First-principles data

We ran r²SCAN+rVV10 on KTcBrCl6 [No. 5] and found that its hole mass 13° off [10−1] is 9.7 m₀ and its hole mass 4° off [101] is 41 m₀.

When ordered Mg4.5Zn0.5Ga [No. 123] is calculated with r²SCAN, the modulus of rigidity (G) is 25.0 GPa, the modulus of elasticity is 63.8 GPa, the Poisson's coefficient ν is 0.27, the density is 2.94 g/cc, the K is 47.1 GPa and the elastic anisotropy index Aᵁ is 0.27.

When a K atom occupying a Ba lattice site (K_Ba) in Ba3Nb2O2(PO4)4 [No. 2] (2i site at (0.51, 0.77, 0.41), under the growth conditions most favorable for the defect) is calculated with r²SCAN with HSE06 band edges (remark: further charges may be stable), the formation energy (E_F = E_g/2) is 0.36 eV.

When La2ZnRhO6 [P21/c] is calculated with r²SCAN, the hydrostatic pressure coefficient of the energy gap is -6.9 meV/GPa, the calculated band gap volume deformation potential is 1.12 eV, the calculated derivative of the smallest direct gap with respect to ln V is 0.57 eV, the d ln M/d ln V is 0.13 and the K is 163 GPa.

When InCrF6 [No. 148] is calculated with r²SCAN+U (remark: the magnetic order is undecided), the largest site-resolved magnetic moment is 2.42 μB, the saturation magnetization is 0.33 T and the magnetic energy difference ΔE = E_other − E_FM (lowest-energy other order) is 0.0 meV per magnetic atom.

We ran r²SCAN on Pt2FeGa [No. 139] and found that its bulk elastic modulus is 210 GPa.

When a Co atom occupying a Cu lattice site (Co_Cu) in CaCuN [No. 131] is calculated with r²SCAN with HSE06 band edges (remark: further charges may be stable), the zero-phonon energy for electron capture at a centre of charge +1 is 0.83 eV, the E_rel (e⁻ capture at q = +1) is 0.17 eV, the peak photon energy emitted if electron capture by the +1 charge state is radiative is 0.67 eV and the PL FWHM (300 K, electron capture, initial charge +1) is 0.22 eV.

We ran r²SCAN+rVV10 on GdOI [P4/nmm] and found that its Gd–O nearest-neighbor distance is 2.28 angstrom and its Gd–I nearest-neighbor distance is 3.37 angstrom.

When MgCr2S4 [No. 164] is calculated with r²SCAN+rVV10, the valence-band effective DOS at 300 K is 1.5e+20 per cm³, the valence-band separation E_v1 − E_v2 within the VBM spin channel is 0.84 eV and the E_VBM − E_VBM(opposite spin) is 0.99 eV.

When CoCr2O4 spinel is calculated with r²SCAN+U, the largest site-resolved magnetic moment is 2.48 μB, the saturation magnetization is 0.48 T and the magnetic energy difference ΔE = E_other − E_FM (lowest-energy other order) is -50 meV per magnetic atom. Measurements on it find a net moment of 0.0114 μB/atom (the net moment of a conical spiral, on a single crystal).

We ran r²SCAN+U on Ni2MnV3(PO4)6 [No. 1] and found that its bulk elastic modulus is 147 GPa.

We ran PET-OMAD-S (machine-learned potential) on Sn2Hg3Se2Te3 [No. 44] (remark: without LO-TO splitting) and found that its highest phonon wavenumber at q = 0 (without LO–TO splitting) is 138 cm^-1.

When Mg3HfZr3 [No. 176] is calculated with r²SCAN, the per-atom electron population of the occupied Hf(5d) states is 3.1, the band center ε_5d − E_F of occupied Hf states is -1.37 eV, the per-atom electron population of the occupied Zr(4d) states is 3.4 and the band center ε_4d − E_F of occupied Zr states is -1.27 eV.

We ran r²SCAN on Ba2BiCmO6 [No. 14] and found that its Bader volume averaged over Ba sites is 23.9 Å3, its Bader volume averaged over Bi sites is 12.5 Å3, its average QTAIM atomic volume of Cm is 16.4 Å3 and its Bader volume averaged over O sites is 14.7 Å3.

When SnSi6C3Ge4 [No. 8] (+0.75% uniaxial strain parallel to [100]) is calculated with PET-OMat-S (machine-learned potential), the cell volume per atom is 17 A^3/atom.

We ran HSE06+BSE on Na3Nb2BiO9 [No. 164] and found that its binding energy of the first direct exciton is 0.460 eV and its refractive index at 589 nm including excitonic effects is 2.339.

When tetragonal ZrO2(001)/tetragonal PbTiO3(100) is calculated with r²SCAN+rVV10 with HSE06 band edges, the valence band lineup (ZrO2 measured from PbTiO3) is -1.94 eV and the conduction band lineup (ZrO2 measured from PbTiO3) is 0.89 eV.

When MoZn4 [Im-3m] is calculated with WC, the near-Fermi-level density of states (DOS, window half-width ≈ 0.2 eV) is 0.687 states/eV per atom, the spin polarization ratio near the Fermi energy is -29.18 % and the maximum site-projected spin moment is 1.145 μB.

We ran r²SCAN on Sm2Pd2Pb [No. 127] and found that its EPC constant λ is 0.41, its share of the total EPC constant due to the three lowest-frequency phonon branches is 19 %, its SC transition temperature with 4f magnetism ignored is 0.19 K, its anisotropic superconducting T_c neglecting 4f magnetic moments is 0.22 K, its critical temperature T_c from McMillan's formula with 4f magnetism ignored is 0.22 K and its superconducting T_c^AD with 4f magnetism ignored is 0.22 K.

We ran r²SCAN on Dy6CrSi2S14 [No. 1] (remark: 4f levels left out) and found that its E_hull is 0.0 meV/atom, its density is 5.37 g/cc and its μ_net without 4f moments is 0.00 μB per formula unit.

When Hf2TiGa [No. 123] is calculated with r²SCAN, the per-atom electron population of the occupied Ga(4p) states is 2.5 and the band center ε_4p − E_F of occupied Ga states is -2.76 eV.

We ran HSE06 on Ca2Pt2Si [No. 43] and found that its calculated electronic band gap is 0.0 eV.

We ran r²SCAN on Ca2Ni3AlGe4 [P-4m2] and found that its width of the hyperbolic frequency range is 0.00 eV and its mean imaginary part of the interband dielectric function from 800 to 2500 nm is 30.

When a neutral Rh-on-Al antisite (site 1 of 2) in RhNiAl2 [P4/mmm] (24-atom cell, from the pure elements) is calculated with LDA (remark: doubtful: it includes the strain energy of another functional's geometry), the energy of formation is 1.8 eV.